Calculated properties

When AgPSe4 (C2/c, #15) is calculated with HSE06 hybrid DFT, the calculated monolayer band gap is 1.66 eV. When C2S4O6F4 (P2_1/c, #14) is calculated with r²SCAN+rVV10, the mean atomic volume is 13.9 A^3/atom. We ran DFT (PBEsol) on NaAuCl4 (P21/c) and found that its mean atomic volume is 25.3 A^3/atom. In the lab, it shows a volume of 26.29 Å³/atom (diffraction). We ran r²SCAN+rVV10 on thallium scandium uranium telluride (Tl2Sc2UTe6) (C2/m, #12) and found that its magnetic moment is 0.00 μ_B/atom. We ran r²SCAN+U on thallium bismuth neptunium oxide (Tl3BiNp2O9) (P-3m1, #164) and found that its energy above hull (E_hull) is 37 meV per atom and its theoretical density is 9.78 g/cc. When fct PtCo (under uniaxial strain of -0.5% in the [001] direction) is calculated with PBEsol+DMFT, the max. long-lived d moment (PM state) is 1.222 μB, the max. d-shell μ_inst is 1.780 μB and the quasiparticle mass enhancement is 2.747. We ran HSE06 hybrid DFT on TiC2O6 (P2_1/c, #14) and found that its calculated band gap is 3.53 eV. When SrCdSbH (P3m1) is calculated with r2SCAN meta-GGA, the mean atomic volume is 24.1 A^3/atom. When ScBaBSe4 (P2_1/m, #11) is calculated with r2SCAN meta-GGA, the hole effective mass along the b axis is 0.28 m0, the mh* (6° from c*) is 2.0 m0 and the hole effective mass mh* at 6° from [100] is 4.2 m0. We ran HSE06 hybrid DFT on Ba2As6O11 (P-1, #2) and found that its calculated Eg^dir is 4.58 eV and its calculated SOC-corrected band gap is 4.47 eV. When Ti3RuCd2 intermetallic (P4/mmm, #123) is calculated with PET-OMat-S (machine-learned potential), the min. optical phonon freq. at Γ (imag. as negative) is 75.80 cm-1. When F-43m CuBr(100) on F-43m GaAs(100), fit 2 is calculated with r²SCAN+rVV10, the minimum distance across the interface is 2.28 Å.